Formula, Symmetry, System, experiment, Functional, Result
Pd2Te, P63/mmc, -, -, HSE, electronic density of states near the Fermi level (within about 0.2 eV) 0.554 states/eV per atom
Pt4Cu3Zn, I4/mmm, -, -, r²SCAN, mean Pt Bader volume 17.2 Å^3; mean Cu Bader volume 10.1 Å^3; mean Zn Bader volume 9.8 Å^3
TaS4, C2/c, "(010) surface, ending in S over 2 S, from the bulk band edges", -, HSE, conduction band minimum below the vacuum level 3.24 eV
RbSc(SeO3)2, P63mc, -, "optical gap = 4.9 eV (298 K, UV-vis diffuse reflectance)", rVV10, calculated bandgap energy 3.96 eV
CaWB4, P6/mmm, -, -, r²SCAN, ε_2^inter(3 eV) 12; ε_2^inter(5 eV) 9.0
Zr2GeSi, P21/m, -, -, r²SCAN, Zr 4d contribution to N(E_F) in states per eV per Zr atom 0.39; Ge 4s contribution to N(E_F) in states per eV per Ge atom 0.006; Ge 4p contribution to N(E_F) in states per eV per Ge atom 0.066; Si 3p contribution to N(E_F) in states per eV per Si atom 0.061
CaCd2As2, P-3m1, -, "density = 5.74 g/cm³ (CaAl2Si2 type, X-ray density, X-ray diffraction), a = 4.391, c = 7.184 Å (diffraction)", r²SCAN, crystallographic density D_x 5.675 g/cm^3; avg. NN distance r_NN 2.782 Å; lattice parameter along the a axis 4.412 Å; lattice constant c 7.199 Å; mean distance between the cadmium site and the 4 closest atoms 2.747 Å
LaNiCu4, P-6m2, -, -, r²SCAN, average net Bader charge per La atom 1.45 e; average net Bader charge per Ni atom -0.39 e; average net Bader charge per Cu atom -0.26 e